DFT results

In the lab, NiZr (Cmcm) shows a formation enthalpy of -101 kJ/mol, or -0.5234 eV/atom (298 K, direct synthesis calorimetry). According to revPBE, B33 NiZr (Cmcm, No. 63) has an E$_{form}$ of -0.47 eV/atom.
According to r2SCAN, Ga$_3$Hf (I4/mmm, No. 139) has an imaginary part of the interband dielectric function at 0.5 eV of 40, an imaginary part of the interband dielectric function at 0.75 eV of 25, an imaginary part of the interband dielectric function at 1 eV of 27, an imaginary part of the interband dielectric function at 1.25 eV of 31, an imaginary part of the interband dielectric function at 1.5 eV of 29 and an imaginary part of the interband dielectric function at 2 eV of 36.